formula & space group & case & functional & remark & computed band gap [eV] & measured \\
\hline
La₃Pd₁₃B₂ & P6/mmm, No. 191 & - & r²SCAN & - & 0.00 & - \\
Pt₂Ni₂CuRu₃ & Fmmm, No. 69 & +1% biaxial strain in the (001) plane & PBEsol & - & 0.00 & - \\
Sn3S5Se & P31m & +1.5% biaxial strain in the (0001) plane, other dimensions held & HLE17 & - & 1.56 & - \\
Rb2AlPu3O12 & C2/m & - & r2SCAN+U & - & 1.34 & - \\
chalcopyrite CdSiAs2 & I-42d & - & r2SCAN+rVV10 & - & 1.14 & band gap = 1.55 eV \\
Sr2InOsO6 & P21/c & - & HSE06 & - & 2.50 & - \\
Sr₂SeF₂ & I4/mmm, No. 139 & - & HSE06 & - & 4.08 & - \\
CsSc₃Th₂S₆ & P3̄m1, No. 164 & - & r²SCAN & - & 0.00 & - \\
C38H34Br2P2Pd & P-1 & - & HSE06 & - & 3.40 & - \\
Ba₅V₁.₂₅Cr₃.₇₅O₁₄ & C2/m, No. 12 & chemically disordered alloy & HSE06 & The cell didn't keep the structure that is given, since the atoms of one kind of site moved 0.09 Å together, so its values are those of a distorted form & 2.21 & - \\
C₁₂H₁₀Cl₂N₂S₂ & P2₁/c, No. 14 & - & HSE06 & - & 3.57 & - \\
Pb₉(ClO₄)₂F₁₆ & R3̄, No. 148 & - & HSE06 & - & 6.11 & - \\